Calculated properties

Task: estimate the r2SCAN+rVV10 result for Cs2LaNpS4 in P-3m1.
Answer: electron density-of-states effective mass 0.74 m0, effective conduction band density of states (300 K) 1.6e+19 per cm³, E(next same-spin CB) − E(lowest CB) 0.31 eV, opposite-spin CB edge relative to the overall CB minimum 0.15 eV, hole effective mass 1.8 m0 and hole DOS effective mass 1.5 m0

Q: What does r2SCAN give for C49 TiSi2 in No. 63?
A: The bulk elastic modulus is 135 GPa.
In the lab, TiSi2 (Fddd) shows a bulk modulus of 148.9 GPa (single crystal, Hill average of Nakamura's measured elastic constants).

Q: What does r2SCAN+U give for Hf2MoO6 in P-1?
A: The first-order pressure coefficient of the electronic gap is -0.5 meV/GPa, the calculated volumetric deformation potential of the energy gap is 0.12 eV, the calculated slope of the minimum direct gap vs. ln(V/V0) is 0.18 eV, the log-log slope of magnetic moment versus volume is 0.23 and the K is 235 GPa.

Q: What does r2SCAN give for BaCd2F7 in I4/mmm?
A: The L* value is 14, the colour parameter a* is -3, the CIELAB b* is -4 and the chroma C* is 5.

Q: What does r2SCAN give for hexagonal MoLiCsO4 in No. 173?
A: The ΔE_hull is 8 meV per atom, the E_coh is 5.07 eV atom⁻¹ and the density ρ is 3.69 g cm⁻³.

Task: estimate the r2SCAN result for beta2-ThNa2F6.
Answer: square root of the per-axis mean-square displacement (MSD) of Na at 298 K 0.162 angstrom, square root of the per-axis mean-square displacement (MSD) of Th at 298 K 0.085 angstrom and square root of the per-axis mean-square displacement (MSD) of F at 298 K 0.127 angstrom

Task: estimate the r2SCAN+rVV10 with HSE06 band edges result for P42/nmc ZrO2(001) on P41212 SiO2(001).
Answer: valence band offset ΔEv (positive if lower in SiO2) 0.66 eV and conduction band offset ΔEc (positive if lower in SiO2) -1.20 eV

Q: What does SevenNet-0 (machine-learned potential) give for cubic Co4RuZr in No. 216 ((001) in-plane biaxial strain of -1%)?
A: The cell volume per atom is 12.7 Å^3/atom.

Q: What does r2SCAN+rVV10 give for orthorhombic GaTeF in No. 58?
A: The ΔE_hull is 98 meV per atom, the E_coh is 3.56 eV atom⁻¹, the density ρ is 5.23 g cm⁻³ and the ΔHf (incl. SOC) is -1.417 eV atom⁻¹.

Q: What does r2SCAN give for Gd2Ir2O7 in Fd-3m?
A: The cell volume per atom is 12.2 Å^3/atom.

Task: estimate the r2SCAN+rVV10 result for Fr2RaI4 in C2/m.
Answer: principal EFG component Vzz at the Fr site 5.75 ×10²¹ V/m², asymmetry parameter η of the Fr EFG tensor 0.15, principal EFG component Vzz at the Ra site 12.3 ×10²¹ V/m² and asymmetry parameter η of the Ra EFG tensor 0.02

Task: estimate the vdW-DF2 result for tetragonal Ni3Rh in No. 139 (remark: doubtful: it includes the strain energy of another functional's geometry).
Answer: formation energy 0.12 eV atom⁻¹

Task: estimate the PBEsol result for trigonal TiNb2Ba3O9 in No. 164 (P = 5 GPa).
Answer: cell volume per atom 12.8 Å^3/atom

Q: What does r2SCAN shifted to the HSE06 gap give for rhombohedral AuAg3Se2 in No. 155?
A: The static index of refraction (electronic only) is 3.24, the ε_inf is 10.5, the RI at 589 nm is 3.85, the birefringence Δn at long wavelengths is 0.406, the Δn(589 nm) is 0.688 and the optical absorption edge at 1 μm⁻¹ (direct transitions only) is 1.22 eV.

Task: estimate the r2SCAN result for YAlSi in P-62m (remark: doubtful).
Answer: ρ(300 K) 98.9 uOhm cm

Q: What does AM05 give for tetragonal AuZnAg8La10 in No. 139?
A: The density of states N(E) averaged over approximately EF ± 0.4 eV is 1.108 states/eV per atom.